DFT results

crystal  space group  theory  Ce(III) luminescence Stokes shift (est.) [eV]  est. emission FWHM per band (Ce³⁺ doublet, 300 K) [meV]
calcite calcium carbonate  R-3c  an estimate of Ce³⁺'s light (r²SCAN+U ΔSCF and a learned potential's force constants)  0.27  209